DFT results

Formula, Space group, System, Method, Remark, Result, observed
a-Si47N43O10 (ρ = 2.877 g/cm³), -, -, r²SCAN+rVV10, a learned potential made the glass, "κ_min (Cahill-Pohl, 300 K) 1.5 W/m-K; Cahill-Pohl lower limit to the thermal conductivity at high T 2.2 W/m-K; P-wave velocity V_P 9.32 km s⁻¹; shear sound velocity 5.49 km s⁻¹", -
hexagonal Cu4Hf3Ge2, P-62m, -, r²SCAN, -, d_NN(Cu–Ge) 2.47 angstrom; NN Cu–Cu separation 2.50 angstrom; d_NN(Hf–Cu) 2.60 angstrom, -
perovskite terbium scandate, -, on the r2SCAN structure, DD-r²SCANH, 4f levels left out, calculated direct gap E_g^dir 7.28 eV, "TbScO3 (Pnma): band gap 5.61 eV (film, ellipsometry)"
Y3BiSe, Pnma, -, r²SCAN+rVV10, -, electronic density of states N(E_F) with SO coupling 0.48 per eV per atom, -
Ti2Se (010) (Pnnm) on Pd4S (100) (P-421c), -, -, r²SCAN+rVV10, -, ideal work of separation 3.47 J/m^2; shortest distance across the interface 2.33 angstrom; ΔΦ (Ti2Se relative to Pd4S) -1.17 eV, -
Ru2FeSn, Fm-3m, -, r²SCAN+DMFT at 600 K with a fixed double counting, -, visible light transmittance of a 10 nm metal film (DMFT) 21 %; band gap in the paramagnetic state (DMFT optics) 0.0 eV; optical spectral weight ratio SW_DMFT/SW_band (0.5 eV cutoff) 205 %; DMFT absorption coefficient at 5000 nm 25.4 per μm; 5000 nm optical reflectivity within DMFT 82 %; solar absorptance α_s of a planar surface (DMFT) 38.5 %, -
monoclinic RePbO4F, C2/m, -, r²SCAN with spin–orbit coupling, -, valence-band spin splitting Δ_v 0.00 meV; α (VB spin splitting) 0.00 eV Å; spin-orbit-induced spin splitting in the conduction band 0.00 meV; k-linear conduction-band spin-splitting coefficient 0.00 eV Å, -
orthorhombic Re3TaTi, Fmm2, -, mBEEF, -, calculated band-gap energy 0.00 eV, -
InAlMo2O8, P-3m1, -, TM, -, calculated band-gap energy 2.75 eV, -
orthorhombic CrMn2S3, Ibam, (0 2 1)-oriented surface, r²SCAN, -, surface energy 0.55 J/m^2, -
Pt3Sn (111)/1L-α-In2Se3 (octahedral In down), -, -, r²SCAN+rVV10, -, W_ad (unrelaxed) 1.004 J/m^2; interlayer distance 2.518 angstrom; WF of the contact 5.112 eV; change in vacuum level upon adsorption of the 2D material -1.097 eV, -
tetragonal SrGe2P2, P42mc, "Va_Ge center, site 4e at 0.33 0.5 0.37, in the growth that favours it most", r²SCAN with HSE06 band edges, further charges may be stable, "E_f(q = +2, E_F = E_VBM) 1.07 eV; E_f(q = +1, E_F = E_VBM) 1.10 eV; E_f(q = 0, E_F = E_VBM) 1.27 eV; E_f(q = -2, E_F = E_VBM) 3.82 eV; E_f(q = -3, E_F = E_VBM) 4.73 eV; E_f(q = -4, E_F = E_VBM) 5.63 eV", -
orthorhombic AgPdY, Cmcm, "(0 1 1)-oriented surface, slab: large", r²SCAN, -, r²SCAN adsorption energy of H -0.612 eV, -
rhombohedral Nb4InTe4Se4, R3m, -, r²SCAN+rVV10, -, depth of the opposite-spin VBM below the overall VBM 0.18 eV; onset of opposite-spin states above the bottom of the conduction band 0.07 eV, -
tetragonal InAu5Y4, P4/mmm, -, r²SCAN, -, spectral width of the indefinite-permittivity range 0.00 eV; ⟨ε_2^inter⟩ (800–2500 nm) 39, -
tetragonal Ga9ZnSc2, P4/mmm, -, r²SCAN, -, plasma frequency 6.16 eV; root-mean-square Fermi velocity 7.97 ×10⁵ m/s; figure of merit ρ_0λ 11.1 ×10⁻¹⁶ Ω m²; smallest intraband plasma frequency 5.64 eV; largest principal value of ω_p 6.40 eV; product of bulk resistivity and mean free path (ρ_0λ) along the optimal axis 10.7 ×10⁻¹⁶ Ω m², -
trigonal AuMg3, P-3c1, -, r²SCAN, -, atomic volume 19.9 A^3/atom, volume 19.96 Å³/atom (diffraction)
monoclinic calcium metavanadate (CaV2O6), C2/m, antisite vanadium on the calcium sublattice, r²SCAN with HSE06 band edges, -, (0/-) charge transition level above the VBM 3.73 eV; (0/-) charge transition level below the CBM 0.77 eV, -
monoclinic Pd3Mg2Y2, C2/m, -, r²SCAN, -, stiffness matrix element C46 9.8 GPa, -
orthorhombic Cs2Te2, Pbam, Va_Cs center, r²SCAN+rVV10 with HSE06 band edges, further charges may be stable, ZPL energy for electron capture by the 0 charge state 1.38 eV; relaxation energy for electron capture in charge state 0 0.29 eV; average phonon energy for electron capture in charge state 0 14 meV; Huang–Rhys factor (lower bound) for electron capture in the 0 charge state 20.6; classical ΔE_b for nonradiative electron capture at charge 0 1.04 eV; emission peak energy for radiative electron capture in charge state 0 1.09 eV, -
monoclinic TaHf2Sc3N6, C2/m, -, r²SCAN, -, absolute value of the nuclear quadrupole coupling constant of tantalum 116 MHz; max. NQR freq. (Ta) 22.8 MHz, -
trigonal V2GdK2RbO8, P-3m1, -, HSE, -, calculated direct gap E_g^dir 5.05 eV, -
NbHSeS, R3m, -, r²SCAN+rVV10, -, energy separation between the two highest valence bands 0.78 eV, -
trigonal NbSeS, P-3m1, -, "r²SCAN+rVV10, for the best-conducting or the mean polarisation", -, energy of the first plasmon for the polarisation of highest conductivity or averaged over polarisations 0.51 eV, -